Calculated properties

Compound  Space group  Method  Mean atomic volume [A^3/atom]  experiment
tetragonal CoAu  P4/nmm, No. 129  DFT-PBEsol  13.8  -
orthorhombic CrIrSe  Cmcm, No. 63  optB88-vdW  18.3  -
CaAg5In7  Imm2  DFT-r2SCAN  21.9  -
hexagonal SrCaPt<sub>6</sub>Ga<sub>4</sub>  P6/mmm, No. 191  DFT-PBEsol  17.8  -
triclinic C<sub>30</sub>H<sub>34</sub>P<sub>2</sub>S<sub>2</sub>  P1, No. 1  r²SCAN+rVV10  9.8  -
hexagonal TiReSi  P-62m, No. 189  DFT-r2SCAN  14.3  -
alpha-GeTe  R3m, No. 160  rev-vdW-DF2  27.6  GeTe (Fm-3m): volume 27.16 Å³/atom (diffraction)
Sc3Cu2Ga  P-3m1  DFT-r2SCAN  17.6  -